{"formula": "TlLiO", "sg": "R3̄m", "xc": "rev-vdW-DF2", "formation energy per atom [eV/atom]": -1.33}
{"formula": "BiPtLaO", "sg": "P4/nmm", "xc": "TM", "remark": "doubtful: it includes the strain energy of another functional's geometry", "formation energy per atom [eV/atom]": -1.68}
{"formula": "AlGa₂In₃P₂As₄", "sg": "P1", "xc": "MACE-MPA-0 (machine-learned potential)", "formation energy per atom [eV/atom]": -0.32}
{"formula": "Ti₂LaCsO₆", "sg": "C2/m", "xc": "LDA", "formation energy per atom [eV/atom]": -3.22}
{"formula": "HgPtW", "sg": "P4/nmm", "xc": "vdW-DF3-opt1", "formation energy per atom [eV/atom]": -0.05}
{"formula": "LaMgNO", "sg": "Pmc2₁", "xc": "HSE", "formation energy per atom [eV/atom]": -2.02}
{"formula": "Cr2Ga3Si", "sg": "Cmcm", "xc": "r²SCAN", "formation energy per atom [eV/atom]": -0.07}
{"formula": "Pt₄Ba₃As₄", "sg": "Immm", "xc": "r²SCAN", "formation energy per atom [eV/atom]": -0.99}
{"formula": "La2MgC", "sg": "P63/mmc", "xc": "r²SCAN", "formation energy per atom [eV/atom]": -0.11}
{"formula": "AlMnV₂", "sg": "P4₂/mmc", "xc": "SCAN", "remark": "doubtful: it includes the strain energy of another functional's geometry", "formation energy per atom [eV/atom]": -0.16}
{"formula": "AlGa₂Mg₆LiTe₉", "sg": "Cm", "xc": "r2SCAN+rVV10", "formation energy per atom [eV/atom]": -0.83}
{"formula": "Co₂Sr₃O₆", "sg": "I4/mmm", "xc": "BEEF-vdW", "remark": "doubtful: it includes the strain energy of another functional's geometry", "formation energy per atom [eV/atom]": -2.04}
{"formula": "fluorite-type lutetium dihydride", "lab value": "formation enthalpy -49.5 kcal/mol (from dissociation pressures)", "xc": "BEEF-vdW", "formation energy per atom [eV/atom]": -0.58}
{"formula": "C15 GdFe2", "sg": "Fd-3m", "lab value": "formation enthalpy -35 kJ/mol (at 298 K, by solution calorimetry)", "xc": "vdW-DF3-opt2", "formation energy per atom [eV/atom]": -0.10}
{"formula": "Mg2Cu", "sg": "Fddd", "lab value": "formation enthalpy -28.8 kJ/mol (298 K)", "xc": "B3LYP", "formation energy per atom [eV/atom]": -0.18}
{"formula": "W₃NbSe₇Te", "sg": "P3m1", "xc": "rVV10", "formation energy per atom [eV/atom]": -0.47}
{"formula": "HfSeH₂", "sg": "R3m", "xc": "GGA-PBEsol", "formation energy per atom [eV/atom]": -0.86}
{"formula": "YTeI", "sg": "Pmmn", "xc": "SCAN+rVV10", "formation energy per atom [eV/atom]": -1.72}
{"formula": "manganese(II) antimonate", "sg": "P321", "xc": "r2SCAN+U", "formation energy per atom [eV/atom]": -1.79}
{"formula": "RbCs₂Sb₂Cl₉", "sg": "P3̄m1", "xc": "r2SCAN+rVV10", "formation energy per atom [eV/atom]": -1.69}
{"formula": "Cu3TaTe4", "sg": "P-43m", "xc": "r2SCAN+rVV10", "formation energy per atom [eV/atom]": -0.29}
{"formula": "Ba2MgInZn2Ga4", "sg": "C222", "xc": "r2SCAN+D3(BJ)", "formation energy per atom [eV/atom]": -0.43}
{"formula": "SnCu₂SeS₂", "sg": "Cc", "xc": "HSEsol", "formation energy per atom [eV/atom]": -0.44}
{"formula": "Mo₄Cu₂Sr₃O₁₆", "sg": "P4̄", "xc": "r2SCAN+U", "formation energy per atom [eV/atom]": -2.24}